{"formula": "Li₂GeSe₂Te", "sg": "Imm2", "xc": "r2SCAN meta-GGA", "ΔH_f [eV/atom]": -0.82}
{"formula": "Mg4WTe3O16", "sg": "C2", "xc": "RS-DDH", "computed min. direct gap [eV]": 5.117}
{"formula": "CuMnGeS₄", "sg": "Imma", "xc": "r2SCAN meta-GGA", "electric field gradient V_zz at Cu [×10²¹ V/m²]": 0.26, "copper electric field gradient (EFG) asymmetry parameter": 0.28, "absolute value of eQV_zz/h at the copper nucleus [MHz]": 1.37, "highest Cu NQR frequency [MHz]": 0.693, "electric field gradient V_zz at Mn [×10²¹ V/m²]": 0.39, "manganese electric field gradient (EFG) asymmetry parameter": 0.04}
{"formula": "Sr₂MnN₃", "sg": "P-1", "xc": "r2SCAN meta-GGA", "mean phonon frequency ⟨ω⟩ for Sr atoms [cm^-1]": 132, "mean phonon frequency ⟨ω⟩ for Mn atoms [cm^-1]": 343, "mean phonon frequency ⟨ω⟩ for N atoms [cm^-1]": 450}
{"formula": "SrTiO₃", "sg": "P4mm", "xc": "r2SCAN meta-GGA", "remark": "has imaginary modes", "maximum imaginary frequency in the phonon spectrum (given as negative) [cm^-1]": -56, "ω_max [cm^-1]": 843, "maximum longitudinal phonon frequency at the Gamma point [cm^-1]": 781}
{"formula": "CuMg₂AlSe₄", "sg": "I-42m", "case": "Cu vacancy (V_Cu)", "xc": "r2SCAN with HSE06 band edges", "remark": "further charges may be stable", "ZPL of the conduction-band-to-defect transition (initial charge state 0) [eV]": 2.23, "E_rel (e⁻ capture at q = 0) [eV]": 0.19, "avg. phonon energy (e⁻ capture at q = 0) [meV]": 34, "lower bound on the Huang–Rhys factor S for electron capture in charge state 0": 5.5, "classical ΔE_b for nonradiative electron capture at charge 0 [eV]": 5.57, "emission maximum assuming radiative electron capture by a center of charge 0 [eV]": 2.04}
{"formula": "LiLaO₂", "sg": "P2₁/c", "xc": "r2SCAN meta-GGA", "electron effective mass m_n* (density of states) [m_0]": 2.5, "effective DOS N_c (T = 300 K) [cm⁻³]": 9.9e+19, "energy distance from the lowest conduction band to the next [eV]": 0.13, "hole effective mass m_p* [m_0]": 2.3, "m_h* (DOS) [m_0]": 3.6, "valence-band effective DOS at 300 K [cm⁻³]": 1.7e+20}
{"formula": "K₂SnP₂", "sg": "Ibam", "case": "119Sn Mössbauer spectrum", "xc": "r2SCAN+rVV10", "Sn isomer shift δ (vs. CaSnO₃ or SnO₂) [mm/s]": 1.56, "ΔE_Q(Sn) [mm/s]": 0.14, "electric field gradient V_zz at Sn [×10²¹ V/m²]": -1.59, "tin electric field gradient (EFG) asymmetry parameter": 0.46}
{"formula": "PdAlTe₄", "sg": "C2/m", "xc": "r2SCAN+rVV10", "real part of the dielectric function at 633 nm": -13, "ε_2 at 633 nm": 20}
{"formula": "VMo₂B₄", "sg": "Immm", "xc": "r2SCAN meta-GGA", "absolute value of eQV_zz/h at the molybdenum nucleus [MHz]": 1.58, "highest Mo NQR frequency [MHz]": 0.474}
{"formula": "CaMn₂Bi₂", "sg": "P2₁/m", "xc": "r2SCAN meta-GGA", "remark": "may be too low, without LO-TO splitting", "ω_max [cm^-1]": 199}
{"formula": "alpha-CaF₂", "case": "vacancy–F complex (V_Ca–Fᵢ)", "xc": "HSE06 hybrid DFT", "remark": "the host may rearrange around v_Ca–F_i(+2); the host may rearrange around v_Ca(+1); a lower state of v_Ca(+1) may be missing; the host may rearrange around F_i(+1)", "association energy (> 0 is attractive) for (V_Ca–Fᵢ)•• formed from V_Ca• + Fᵢ• [eV]": 0.61}
{"formula": "Sc₃Mg₂Ni₂", "sg": "Cmmm", "xc": "r2SCAN meta-GGA", "3d-projected local density of states at the Fermi level per eV per scandium atom": 0.82, "3d-projected local density of states at the Fermi level per eV per nickel atom": 0.28}
{"formula": "sillimanite (Al₂SiO₅)", "xc": "r2SCAN meta-GGA", "low-frequency dielectric constant": 7.0, "experiment": "static permittivity = 11 (sillimanite, 298 K)"}
{"formula": "Sc₃Cu₄Ga₂", "sg": "P-3m1", "xc": "r2SCAN meta-GGA", "spectral width of the hyperbolic regime [eV]": 0.00, "mean interband ε″ (800–2500 nm)": 31}
{"formula": "HgCdS2", "sg": "R3m", "case": "(01-18) surface, ending in HgCdS2 over HgCdS2", "xc": "r2SCAN+rVV10", "mean E_surf [J m⁻²]": 0.47, "mean tensile surface stress averaged over in-plane directions [N/m]": 0.2}
{"formula": "AuAlTe₂", "sg": "Ibam", "case": "Si atom occupying an Al lattice site (Si_Al)", "xc": "HSE06 hybrid DFT", "trap level E_t − E_v (+1/0) [eV]": 1.27, "trap depth E_c − E_t (+1/0) [eV]": 0.13}
{"formula": "Fe₅V(PO₄)₆", "sg": "P1", "xc": "r2SCAN+U", "electron effective mass m_n* (density of states) [m_0]": 26, "effective DOS N_c (T = 300 K) [cm⁻³]": 3.3e+21, "energy offset of the next same-spin conduction band [eV]": 0.00, "separation between the spin-up and spin-down conduction band minima [eV]": 0.21, "m_h* (DOS) [m_0]": 15, "valence-band effective DOS at 300 K [cm⁻³]": 1.4e+21}
{"formula": "tulameenite (FePt₂Cu)", "xc": "r2SCAN meta-GGA", "G [GPa]": 87, "Young's modulus (Y) [GPa]": 231}
{"formula": "orthorhombic FeS₂", "case": "at p = 4 GPa", "xc": "PET-OMAD-S (machine-learned potential)", "V/N [Å^3/atom]": 12.7, "experiment": "FeS2 (Pnnm) at ambient pressure: volume = 13.61 Å³/atom (diffraction)"}
{"formula": "Mg₂Sn₃", "sg": "Imma", "case": "119Sn Mössbauer spectrum", "xc": "r2SCAN meta-GGA", "average isomer shift relative to CaSnO₃ or SnO₂ [mm/s]": 2.54}
{"formula": "(111) AgCr₂S₄ surface", "sg": "Fd-3m", "case": "outermost layer a half layer of Cr, subsurface Ag", "xc": "r2SCAN meta-GGA", "half the trace of the surface stress tensor (tensile positive) [N/m]": -0.1}
{"formula": "Ga5Sn2", "sg": "C2/m", "xc": "r2SCAN meta-GGA", "worst-axis ρ_0λ [×10⁻¹⁶ Ω m²]": 23.9}
{"formula": "Be₄NiO₅", "sg": "Pmn2₁", "xc": "r2SCAN+U", "magnetic polarization J [T]": 0.00, "FM stabilisation energy against the most favourable competing order [meV per magnetic atom]": -63}